Lu2VAsO8 [I-4m2] by GGA-PBEsol → isotropically averaged linear thermal expansion coefficient (TEC) at 300 K 3.888 ppm/K, Grüneisen parameter at 300 K 0.688, isobaric heat capacity at 300 K 224.3 J/(mol K), S(298.15 K) 243.0 J/(mol K)
γ-MgAgSb by GGA-PBEsol → lowest Γ-point phonon frequency excluding acoustic modes (imaginary reported as negative) 137.7 cm^-1, isotropically averaged linear thermal expansion coefficient (TEC) at 300 K 16.16 ppm/K, Grüneisen parameter at 300 K 1.844, isobaric heat capacity at 300 K 74.28 J/(mol K), S(298.15 K) 118.89 J/(mol K) [experimental value: linear thermal expansion coefficient 21 10⁻⁶/K (300 to 693 K, high-temperature powder X-ray diffraction)]